With DFT (r2SCAN), we obtain for CrB-type YGe (+1.6% biaxial strain in the (001) plane) (remark: without LO-TO splitting) a highest zone-center phonon frequency of 202 cm⁻¹. With DFT (PBEsol), we obtain for monoclinic SrSF (C2/m) (remark: without LO-TO splitting) a highest zone-center phonon frequency of 505 cm⁻¹. With DFT (PBEsol), we obtain for LuTaS4 (C2/c) (+1% uniaxial strain along [001]) (remark: without LO-TO splitting) a highest zone-center phonon frequency of 431 cm⁻¹. Calculations on cubic Ga16Ru7Sc6 (Fm-3m) with DFT (r2SCAN) (remark: has imaginary modes; without LO-TO splitting) yield a highest zone-center phonon frequency of 274 cm⁻¹. Calculations on trigonal SnK2H6 (P-3m1) with hybrid DFT (HSE06) (remark: without LO-TO splitting) yield a highest zone-center phonon frequency of 1611 cm⁻¹. With DFT (PBEsol), we obtain for CsKH2 (R3m) (remark: without LO-TO splitting) a highest zone-center phonon frequency of 743 cm⁻¹. Calculations on rhombohedral Ni2CaTeO6 (R3) with r2SCAN+U (remark: without LO-TO splitting) yield a highest zone-center phonon frequency of 698 cm⁻¹. With DFT (r2SCAN), we obtain for CaZnOS (P63mc) (remark: without LO-TO splitting) a highest zone-center phonon frequency of 620 cm⁻¹. Calculations on cubic GaNi2O4 (Fd-3m) with r2SCAN+U (remark: without LO-TO splitting) yield a highest zone-center phonon frequency of 689 cm⁻¹. With DFT (r2SCAN), we obtain for stannite copper zinc germanium selenide (I-42m) (-3.6% uniaxial strain along [100], other dimensions held) (remark: without LO-TO splitting) a highest zone-center phonon frequency of 278 cm⁻¹. Calculations on Y3Ag3HfSe8 (R-3m) with r2SCAN+rVV10 (remark: has imaginary modes; without LO-TO splitting) yield a highest zone-center phonon frequency of 214 cm⁻¹. In experiments on ZnAl2O4 (Fd-3m), the highest zone-centre phonon is 758 cm⁻¹ (single crystal, Raman). Calculations on ZnAl2O4 spinel (Fd-3m) with BEEF-vdW (remark: without LO-TO splitting) yield a highest zone-center phonon frequency of 742 cm⁻¹. Calculations on D022 Pd3Nb (I4/mmm) (-0.5% biaxial strain in the (110) plane) with PET-OMat-S (machine-learned potential) (remark: without LO-TO splitting) yield a highest zone-center phonon frequency of 202 cm⁻¹. With hybrid DFT (HSE06), we obtain for hexagonal PdBa (P6_3/mmc) (remark: without LO-TO splitting) a highest zone-center phonon frequency of 143 cm⁻¹. Calculations on cubic yttrium ruthenate (Fd-3m) with PBEsol+U (remark: without LO-TO splitting) yield a highest zone-center phonon frequency of 714 cm⁻¹. Calculations on rhombohedral BiScBa2O6 (R-3) (-2% biaxial strain in the (0001) plane) with DFT (PBEsol) (remark: doubtful: the cell's symmetry or starting geometry may have kept it from a lower structure; without LO-TO splitting) yield a highest zone-center phonon frequency of 738 cm⁻¹. Calculations on Heusler Co2MnSi (Fm-3m) with DFT (PBEsol) (remark: without LO-TO splitting) yield a highest zone-center phonon frequency of 325 cm⁻¹. Calculations on trigonal Ga3AlP4 (P3m1) (+3.6% shear strain between [0001] and [1-100]) with PET-MAD-S 1.6+D3(BJ) (machine-learned potential) (remark: without LO-TO splitting) yield a highest zone-center phonon frequency of 459 cm⁻¹. Calculations on hexagonal AlPdMg2 (P6_3/mmc) with EAM (force field) (remark: without LO-TO splitting) yield a highest zone-center phonon frequency of 304 cm⁻¹. Calculations on trigonal GaIn7N5As3 (P3m1) with PET-OMat-S+D3(BJ) (machine-learned potential) (remark: without LO-TO splitting) yield a highest zone-center phonon frequency of 545 cm⁻¹. Calculations on monoclinic InSiTe2S (C2) with PET-OMat-S+D3(BJ) (machine-learned potential) (remark: without LO-TO splitting) yield a highest zone-center phonon frequency of 528 cm⁻¹. Calculations on tetragonal InRu3Ta8 (P4/mmm) with MACE-MPA-0 (machine-learned potential) (remark: without LO-TO splitting) yield a highest zone-center phonon frequency of 180 cm⁻¹. When SiP (Cmc21) is measured, the highest zone-centre phonon is 554 cm⁻¹ (polarised Raman). With HSE06+D3(BJ), we obtain for monoclinic silicon phosphide (C2/m) (remark: without LO-TO splitting) a highest zone-center phonon frequency of 574 cm⁻¹. Calculations on tetragonal PdNiCo4Y6 (I4/mmm) (-1.2% uniaxial strain along [100]) with PET-OMat-S (machine-learned potential) (remark: without LO-TO splitting) yield a highest zone-center phonon frequency of 194 cm⁻¹.